DFT-PBEsol run on W3Ta (space group P42/mmc) finished: lowest optical phonon frequency at Γ (imaginary shown as negative) = 102.5 1/cm, ab-plane electron-phonon resistivity at room temperature = 26.19 micro-ohm cm, 300 K lattice-scattering resistivity along c = 27.92 micro-ohm cm, λ_ep = 0.500, electronic mean free path ℓ at room temperature = 5.421 nm
DFT-r2SCAN run on BrKO₃ (space group R3m) finished: volume = 16.8 Å3/atom [experiment: volume 16.95 Å³/atom (diffraction)]
DFT (LDA) run on Ca2Sn2Si3O12 (space group I41/acd), compare: mixture finished: LDA equilibrium volume = 11.54 Å3/atom, E_f (LDA) = -2.865 eV/atom
PET-OMat, quasi-harmonic to first order (on a structure that the potential relaxed and DFT didn't) run on NaPb₂Tm (space group P4/mmm) finished: orientationally averaged coefficient of linear thermal expansion α at room temperature from a machine-learned interatomic potential = 14.1 ×10⁻⁶ K⁻¹, linear thermal expansion coefficient along the a axis at room temperature from a machine-learning potential = 36.2 ×10⁻⁶ K⁻¹, linear thermal expansivity parallel to b at room temperature (machine-learned force field) = 36.2 ×10⁻⁶ K⁻¹, axial thermal expansivity (1/c)(dc/dT) at room temperature from an ML potential = -29.9 ×10⁻⁶ K⁻¹
DFT-HSE06 run on HfLa₂Se₅ (space group Pnma) finished: theoretical minimum vertical gap between the valence and conduction bands = 1.43 eV, theoretical fundamental gap including spin–orbit effects = 1.31 eV
DFT-PBEsol run on CNi₈O (space group P4/mmm), ferromagnetic order finished: lattice parameter a = 3.700 Å, c-axis length = 7.383 Å, D_calc = 8.176 g/cc, mean nearest-neighbour distance = 1.979 Å
Boltzmann equation in PET-MAD, on a structure that the potential relaxed and DFT didn't run on GeHg₂S₄ (space group I4̄), temperature: 300 finished: relative coherence contribution to the lattice thermal conductivity at room temperature (BTE, machine-learned potential) = 10 %, 4-phonon scattering normalised by total scattering for heat-transporting modes at room temperature (phonon Boltzmann equation, MLFF) = 19 %, phonon mean free path at which the normalized cumulative κ_L reaches 0.5 (BTE with an MLFF, T = 300 K) = 33.6 nm
DFT-PBE run on BInPSb (space group R3m), (0001)-plane biaxial strain: +1.5% finished: harmonic mean of the directional hole effective masses = 0.149 m0
DFT-PBEsol run on wurtzite aluminium nitride (space group P6₃mc), uniaxial [112̄0] strain of -0.75% finished: polycrystalline longitudinal sound velocity = 10.57 km/s, isotropic aggregate V_S = 6.056 km/s, θ_D from the mean sound velocity = 916.5 K [experiment: unstrained AlN (P63mc): longitudinal speed of sound 10400 m/s (single crystal, thickness extensional mode), transverse speed of sound 6280 m/s (ceramic); unstrained AlN (hexagonal, P63mc): Debye temperature 903 K (from elastic constants, from single-crystal elastic constants)]
SevenNet-l3i5 (machine-learned potential) run on actinium dihydride (space group Fm3̄m), uniaxial [111] strain of -2.25%, laterally clamped finished: E_strained − E_unstrained = 1.425 meV/atom, applied uniaxial stress (σ > 0 for tension) = -1.349 GPa
r2SCANh run on epsilon-molybdic anhydride finished: E_form = -2.00 eV/atom [experiment: MoO3 (orthorhombic, Pnma): formation enthalpy -745.17 kJ/mol, or -1.9308 eV/atom (298.15 K, combustion calorimetry)]
DFT-HSE06 run on GaN₂Sc (space group P3m1), (0001) in-plane biaxial strain of +3%, no out-of-plane cell relaxation finished: theoretical E_g^dir = 2.896 eV
DFT-r2SCAN run on MoNb (space group P2₁/m) finished: Voigt-Reuss-Hill Poisson ratio ν_VRH = 0.352, polycrystalline longitudinal sound velocity = 5.824 km/s, isotropic aggregate V_S = 2.783 km/s, θ_D from the mean sound velocity = 364.8 K [experiment: Nb0.5Mo0.5 (alloy, bcc, Im-3m): Debye temperature 380 K (calorimetric)]
DFT-r2SCAN run on Ca5Sn2As6 (space group Pbam) finished: E_form = -1.03 eV/atom
r2SCAN+rVV10 run on scandium(III) iodate (space group R3̄) finished: volume = 14.6 Å3/atom [experiment: volume 14.67 Å³/atom (diffraction)]
r2SCAN+rVV10 run on Cl₆Cs₂Th (space group P3̄m1) finished: net magnetic moment μ = 0.00 μ_B/atom